Computed values

Compound, Symmetry, experimental value, Method, Bandgap Eg (QSGW + vertex) [eV], Lowest direct QP bandgap (QSGW incl. vertex correction) [eV]
ordered Ga0.75Al0.25P, "P-43m, #215", -, QSGW with the vertex, 2.52, 2.55
B20 RuGe, "P213, #198", "band gap = 0.15 eV (B20 cubic, ceramic, electrical resistivity)", QSGW with the vertex, 0.23, 0.34